First-principles data

Ir2NpSi2 (P4/nmm, no. 129), +2.25% uniaxial deformation along [001] by WC (remark: not the ground state) => density of states within about 0.2 eV of the Fermi level 1.854 states/eV per atom, spin polarisation near the Fermi level 74.19 %, largest spin moment on one atom 3.316 μB
Cu2Ni6V (P-62m, no. 189) by DFT (r2SCAN) => field gradient Vzz (V) 0.58 ×10²¹ V/m², field gradient's asymmetry (V) 0.00, quadrupole coupling size (V) 0.730 MHz, highest NQR line (V) 0.157 MHz, field gradient Vzz (Cu) 0.34 ×10²¹ V/m², field gradient's asymmetry (Cu) 0.00
Ca2LiCdGa6 (P-4m2), 1 + 1 superlattice by PET-MAD-S 1.6 (machine-learned potential) => shear modulus (Hill average) 34.06 GPa, Young's modulus (Hill average) 84.09 GPa, Poisson's ratio (Hill average) 0.234, longitudinal speed of sound in a polycrystal 4.386 km/s, transverse speed of sound in a polycrystal 2.583 km/s, elastic Debye temperature 313.4 K
AuSiTh(10-11) surface (P-6m2, no. 187), top layer Si, then Th by DFT (r2SCAN) => work function 3.8 eV
MoS6W2 (Cmcm, no. 63) by r2SCAN+D4 => net moment 0.0 μB/atom
F7Fe2 (Imma, no. 74), temperature: 300 by Boltzmann equation in r2SCAN+U (remark: without scattering by spins) => mean lattice thermal conductivity in r2SCAN+U at 300 K 1.78 W/(m K), lattice thermal conductivity in its worst direction at 300 K by the Boltzmann equation in r2SCAN+U 0.79 W/(m K), ratio of the best direction's lattice thermal conductivity to the worst's at 300 K by the Boltzmann equation in r2SCAN+U 3.37
FrSb2 (C2/m, no. 12) by r2SCAN+rVV10 shifted to the HSE06 gap => computed onset above band gap 0.43 eV, onset of direct absorption at 10 per μm 1.93 eV, direct absorption at 589 nm 16 per μm, efficiency of an ideal solar cell 0.5 μm thick by direct absorption 20.1 %
CFe3Ti (Pm-3m, no. 221) by DFT (r2SCAN) => energy of formation 0.0 eV/atom
C8H12O5 (P-1, no. 2) by hybrid DFT (HSE06) => computed band gap 4.4 eV
Ge7Si9 (P1) by hybrid DFT (HSE06) => computed least direct gap 1.18 eV, computed band gap with spin-orbit coupling 1.00 eV
InN (F-43m, no. 216), ε_biax = +1.2% in the (001) plane by PET-OMAD-S+D3(BJ) (machine-learned potential) => mean lattice thermal conductivity at 300 K 100.6 W/(m K), lattice thermal conductivity across the c axis at 300 K 101.0 W/(m K), lattice thermal conductivity along the c axis at 300 K 99.80 W/(m K), mean lattice thermal conductivity at 300 K with a single isotope of each element 101.6 W/(m K); vs measured: unstrained InN (P63mc): thermal conductivity 1.2 W/(cm K); unstrained InN (wurtzite, P63mc): thermal conductivity 1 W/(cm K) (300 K)
InGeSe (R-3m), Sb on Se's site, in the growth that favours it most by r2SCAN+rVV10 with HSE06 band edges => formation energy with Fermi level in mid gap 0.81 eV
rock-salt LiBr (Fm-3m) by PET-OMAD-S (machine-learned potential) => volume 20 Å³/atom; vs measured: volume 20.81 Å³/atom (diffraction)
AgBa2Te4 (P-4m2, no. 115) by r2SCAN+rVV10 => volume 34 Å³/atom
HgMg2Te3 (Cc, no. 9), point defect La_Hg, defect formation energy minimized over growth conditions by r2SCAN+rVV10 with HSE06 band edges => formation energy with Fermi level in mid gap 1.68 eV
MnPt9Sb2 (P4/mmm, no. 123) by DFT (r2SCAN) => sizes of spin moments (with spin-orbit coupling, Mn) 4.22 μB, net spin moment (with spin-orbit coupling) 5.14 μB per formula unit